Simulation summary

According to r²SCAN, Na₈Cu₅O₁₀ in Cm has a magnetization M of 0.00 μB per atom.
According to r2SCAN+rVV10, K2YNpS4 in P2/m has a magnetization M of 0.50 μB per atom.
At the r²SCAN level, Sc₂TiIn₃ in Cmmm shows a magnetization M of 0.12 μB per atom.
At the r2SCAN+U level, Ba₇Mn(BO₃)₆ in R3̄ shows a magnetization M of 0.09 μB per atom.
At the r²SCAN level, Fe2Ni3 in R-3m shows a magnetization M of 1.56 μB per atom. In experiments on Fe0.4Ni0.6 (alloy, Fm-3m), the saturation moment per atom is 1.45 μB.
According to OFR2, Fe₅PtPdNi in Amm2 has a magnetization M of 1.88 μB per atom.
According to r2SCAN+rVV10, CsCuAuBr₆ in P1 has a magnetization M of 0.11 μB per atom.
At the r2SCAN+rVV10 level, InSb2Se3 in P-3m1 shows a magnetization M of 0.00 μB per atom.
At the r²SCAN level, ScHfFe₆ in P6̄m2 shows a magnetization M of 1.52 μB per atom.
At the r²SCAN level, LaFe₂C₂ in I4/mmm shows a magnetization M of 0.00 μB per atom.
According to r²SCAN, LuMoO3 in P21/c has a magnetization M of 0.00 μB per atom.
According to r2SCAN+rVV10, CaMn₈S₁₆ in P3̄m1 has a magnetization M of 1.04 μB per atom.
According to HSE06, beta-cadmium diphosphide has a magnetization M of 0.00 μB per atom.
At the r²SCAN level, V₃Fe₃Al₂ in R3m shows a magnetization M of 0.37 μB per atom.
According to r²SCAN, Nb4Cr3Cu3 in P4/mmm (remark: the magnetic order is undecided) has a magnetization M of 0.28 μB per atom.
At the r2SCAN+rVV10 level, Si₂OS₃ in R3̄ shows a magnetization M of 0.00 μB per atom.
According to r2SCAN+rVV10, Cs₃AlBi₂ in P2₁/c has a magnetization M of 0.00 μB per atom.
At the r2SCAN+rVV10 level, CrZr₃S₈ in R3̄m shows a magnetization M of 0.00 μB per atom.
At the r²SCAN level, ordered CdTe₀.₇₅Se₀.₂₅ in Pmm2 shows a magnetization M of 0.00 μB per atom.
According to r²SCAN, CoNi₇ in Cmmm (remark: doubtful: the run may have ended in a false, metastable or unconverged electronic or spin state) has a magnetization M of 0.62 μB per atom.
According to r²SCAN, Ag₃PdGaO₄ in C2/m has a magnetization M of 0.00 μB per atom.
According to HISS, Ba₃Mn₂O₅ in Immm (remark: not the ground state) has a magnetization M of 0.66 μB per atom.
According to HSE06, the (110) face of Ca₂Cr₃O₈ in C2/m (film 5.1 angstroms in thickness) has a magnetization M of 0.46 μB per atom.
According to r2SCAN+D4, copper selenite in P1̄ (remark: not the ground state) has a magnetization M of 0.20 μB per atom. In experiments on CuSeO3 (Pnma), the saturation moment per atom is 0.16 μB (powder, SQUID magnetometry in 1 T).
According to r²SCAN, Mn₂RhSe₄ in C2/m has a magnetization M of 0.00 μB per atom.
At the r²SCAN level, NbRhP in Pnma shows a magnetization M of 0.00 μB per atom.
At the r²SCAN level, Ti₈CrSb₂ in Immm shows a magnetization M of 0.00 μB per atom.
According to r²SCAN, MnZn₂ in P6̄2m has a magnetization M of 0.00 μB per atom.
According to LDA, Co₂PtPd in P4/mmm (opposite spins on successive (100) layers) has a magnetization M of 0.00 μB per atom.
At the r²SCAN level, MnPd₁₅Zn₄ in P4/mmm shows a magnetization M of 0.26 μB per atom.
According to r2SCAN+U, FeSb2O6 in P42/mnm has a magnetization M of 0.00 μB per atom.
According to r2SCAN+rVV10, LuBiTe3 in R3m has a magnetization M of 0.00 μB per atom.